{"formula": "tetragonal MoAl", "sg": "P4/nmm", "xc": "PBEsol", "lowest optical phonon at the zone centre (negative if imaginary) [cm⁻¹]": 202.9, "mean linear thermal expansion coefficient at 300 K [10⁻⁶/K]": 7.599, "mean Grüneisen parameter at 300 K": 1.618, "heat capacity at constant pressure at 300 K [J/(mol K)]": 45.76, "entropy at 298.15 K [J/(mol K)]": 49.84}
{"formula": "tetragonal NbWGe2Si2", "sg": "P4mm", "xc": "PBEsol+DMFT", "electronic heat capacity coefficient γ [mJ/(mol K²)]": 3.516}
{"formula": "rhombohedral Zr2InN", "sg": "R-3m", "xc": "PBEsol", "lowest optical phonon at the zone centre (negative if imaginary) [cm⁻¹]": 90.03, "mean linear thermal expansion coefficient at 300 K [10⁻⁶/K]": 8.160, "mean Grüneisen parameter at 300 K": 1.622, "heat capacity at constant pressure at 300 K [J/(mol K)]": 89.20, "entropy at 298.15 K [J/(mol K)]": 111.28}
{"formula": "trigonal Ti4S2Se5Te", "sg": "P3m1", "xc": "PBEsol+DMFT", "electronic heat capacity coefficient γ [mJ/(mol K²)]": 8.16}
{"formula": "CuAu-ordered CuInTe2", "sg": "P-4m2", "xc": "r2SCAN+rVV10", "vibrational entropy (50 K) [J/(mol K)]": 31.2, "vibrational entropy (100 K) [J/(mol K)]": 74.4, "vibrational entropy (200 K) [J/(mol K)]": 134.4, "vibrational entropy (298 K) [J/(mol K)]": 172.4, "vibrational entropy (600 K) [J/(mol K)]": 240.8, "vibrational entropy (1000 K) [J/(mol K)]": 291.6, "lab value": "CuInTe2 (I-42d): standard entropy = 180.8 J/(mol K) (298 K, integrated from measured Cp, low-temperature calorimetry)"}
{"formula": "Sr3Mo2N6", "sg": "Imm2", "xc": "r2SCAN", "isochoric heat capacity (50 K) [J/(mol K)]": 46, "isochoric heat capacity (100 K) [J/(mol K)]": 107, "isochoric heat capacity (200 K) [J/(mol K)]": 176, "isochoric heat capacity (298 K) [J/(mol K)]": 213, "isochoric heat capacity (600 K) [J/(mol K)]": 254, "isochoric heat capacity (1000 K) [J/(mol K)]": 266}
{"formula": "Sr3Ag2Si4", "sg": "C2/m", "xc": "r2SCAN", "energy above hull [meV/atom]": 53, "cohesive energy [eV/atom]": 3.76, "states at Fermi level [per eV per atom]": 0.41, "unenhanced Sommerfeld coefficient [mJ/(mol K²)]": 8.73, "density [g/cm³]": 4.47}
{"formula": "orthorhombic SiO2", "sg": "C222_1", "case": "at a pressure of 4 GPa", "xc": "r2SCAN", "lowest optical phonon at the zone centre (negative if imaginary) [cm⁻¹]": 56.29, "mean linear thermal expansion coefficient at 300 K [10⁻⁶/K]": 10.43, "mean Grüneisen parameter at 300 K": 0.670, "heat capacity at constant pressure at 300 K [J/(mol K)]": 43.71, "entropy at 298.15 K [J/(mol K)]": 42.48, "lab value": "SiO2 (P3221) at ambient pressure: standard entropy = 41.46 J/(mol K) (298.15 K, low-temperature calorimetry); SiO2 (amorphous, fused silica) at ambient pressure: linear thermal expansion coefficient = 0.54 10⁻⁶/K (fibre); SiO2 (quartz α) at ambient pressure: heat capacity = 44.43 J/(mol K); SiO2 (α) at ambient pressure: Grüneisen parameter = 0.7"}
{"formula": "tetragonal NbMnPd14", "sg": "P4/mmm", "xc": "r2SCAN", "energy above hull [meV/atom]": 29, "cohesive energy [eV/atom]": 4.43, "states at Fermi level [per eV per atom]": 0.85, "unenhanced Sommerfeld coefficient [mJ/(mol K²)]": 31.8, "density [g/cm³]": 11.32}
{"formula": "tetragonal BeGeN2", "sg": "I-42d", "xc": "r2SCAN", "isochoric heat capacity (50 K) [J/(mol K)]": 2.8, "isochoric heat capacity (100 K) [J/(mol K)]": 12.8, "isochoric heat capacity (200 K) [J/(mol K)]": 37.2, "isochoric heat capacity (298 K) [J/(mol K)]": 58.0, "isochoric heat capacity (600 K) [J/(mol K)]": 85.2, "isochoric heat capacity (1000 K) [J/(mol K)]": 94.0}
{"formula": "tetragonal LaTiIr2Al", "sg": "I-4m2", "xc": "r2SCAN", "energy above hull [meV/atom]": 0.0, "cohesive energy [eV/atom]": 6.23, "states at Fermi level [per eV per atom]": 0.71, "unenhanced Sommerfeld coefficient [mJ/(mol K²)]": 8.45, "density [g/cm³]": 10.25, "formation energy with spin-orbit coupling [eV/atom]": -0.933}
{"formula": "tetragonal Mg2CdZnSe4", "sg": "I-42m", "xc": "r2SCAN+rVV10", "isochoric heat capacity (50 K) [J/(mol K)]": 67.2, "isochoric heat capacity (100 K) [J/(mol K)]": 126.4, "isochoric heat capacity (200 K) [J/(mol K)]": 173.6, "isochoric heat capacity (298 K) [J/(mol K)]": 186.4, "isochoric heat capacity (600 K) [J/(mol K)]": 196.0, "isochoric heat capacity (1000 K) [J/(mol K)]": 198.4}
{"formula": "trigonal La2YSb3", "sg": "P-3m1", "xc": "r2SCAN+rVV10", "energy above hull [meV/atom]": 6, "cohesive energy [eV/atom]": 5.01, "states at Fermi level [per eV per atom]": 0.10, "unenhanced Sommerfeld coefficient [mJ/(mol K²)]": 1.32, "density [g/cm³]": 6.14, "formation energy with spin-orbit coupling [eV/atom]": -1.479}
{"formula": "Zr3Co39Ga38", "sg": "P4/m", "xc": "a learned potential, harmonic, on a structure that the potential relaxed and DFT didn't", "ratio of the lowest phonon gap's upper edge to its lower (1 if there is no gap) by a learned potential": 1.03, "zero-point energy by a learned potential [meV per atom]": 34.0, "vibrational entropy at 298 K by a learned potential [J/(mol K)]": 2424}
{"formula": "Ca2Au9Zn3", "sg": "C222", "xc": "r2SCAN", "energy above hull [meV/atom]": 7, "cohesive energy [eV/atom]": 3.29, "states at Fermi level [per eV per atom]": 0.27, "unenhanced Sommerfeld coefficient [mJ/(mol K²)]": 8.8, "density [g/cm³]": 13.07, "formation energy with spin-orbit coupling [eV/atom]": -0.485}
{"formula": "tetragonal V2Al", "sg": "I4/mmm", "xc": "PBEsol+DMFT", "electronic heat capacity coefficient γ [mJ/(mol K²)]": 8.175}
{"formula": "orthorhombic Ti12In3Bi", "sg": "Pmmm", "xc": "r2SCAN", "energy above hull [meV/atom]": 8, "cohesive energy [eV/atom]": 4.29, "states at Fermi level [per eV per atom]": 0.79, "unenhanced Sommerfeld coefficient [mJ/(mol K²)]": 29.8, "density [g/cm³]": 6.30, "formation energy with spin-orbit coupling [eV/atom]": -0.181}
{"formula": "tetragonal Ti3Ir2Au", "sg": "P4/mmm", "xc": "r2SCAN", "energy above hull [meV/atom]": 24, "cohesive energy [eV/atom]": 6.06, "states at Fermi level [per eV per atom]": 0.72, "unenhanced Sommerfeld coefficient [mJ/(mol K²)]": 10.20, "density [g/cm³]": 12.86, "formation energy with spin-orbit coupling [eV/atom]": -0.781}
{"formula": "non-crystalline Ca2Zr2Cu", "xc": "r2SCAN", "remark": "a learned potential made the glass; the alloy has partly unmixed", "vibrational entropy at 300 K [k_B per atom]": 4.92, "zero-point energy [meV/atom]": 23.2}
{"formula": "monoclinic CaY2Zr3N6", "sg": "C2/m", "xc": "r2SCAN", "energy above hull [meV/atom]": 0.0, "cohesive energy [eV/atom]": 6.59, "states at Fermi level [per eV per atom]": 0.20, "unenhanced Sommerfeld coefficient [mJ/(mol K²)]": 5.5, "density [g/cm³]": 6.06}
{"formula": "monoclinic Ni3Se4", "xc": "r2SCAN", "energy above hull [meV/atom]": 40, "cohesive energy [eV/atom]": 3.77, "states at Fermi level [per eV per atom]": 0.42, "unenhanced Sommerfeld coefficient [mJ/(mol K²)]": 6.86, "density [g/cm³]": 6.87, "lab value": "density = 6.96 g/cm³ (wilkmanite, X-ray density)"}
{"formula": "cubic Y12Co6Bi", "sg": "Im-3", "xc": "r2SCAN", "energy above hull [meV/atom]": 13, "cohesive energy [eV/atom]": 4.41, "states at Fermi level [per eV per atom]": 0.53, "unenhanced Sommerfeld coefficient [mJ/(mol K²)]": 23.8, "density [g/cm³]": 5.82, "formation energy with spin-orbit coupling [eV/atom]": -0.192}
{"formula": "trigonal GaCmI", "sg": "P-3m1", "xc": "r2SCAN+rVV10", "energy above hull [meV/atom]": 0.0, "cohesive energy [eV/atom]": 3.98, "states at Fermi level [per eV per atom]": 0.07, "unenhanced Sommerfeld coefficient [×10⁻⁴ k_B/K per atom]": 0.19, "density [g/cm³]": 8.27, "net moment [μB per formula unit]": 0.00}
{"formula": "hexagonal Ti6Sn2As", "sg": "P-62m", "xc": "r2SCAN", "energy above hull [meV/atom]": 0.0, "cohesive energy [eV/atom]": 4.73, "states at Fermi level [per eV per atom]": 0.55, "unenhanced Sommerfeld coefficient [mJ/(mol K²)]": 11.70, "density [g/cm³]": 6.18, "formation energy with spin-orbit coupling [eV/atom]": -0.569}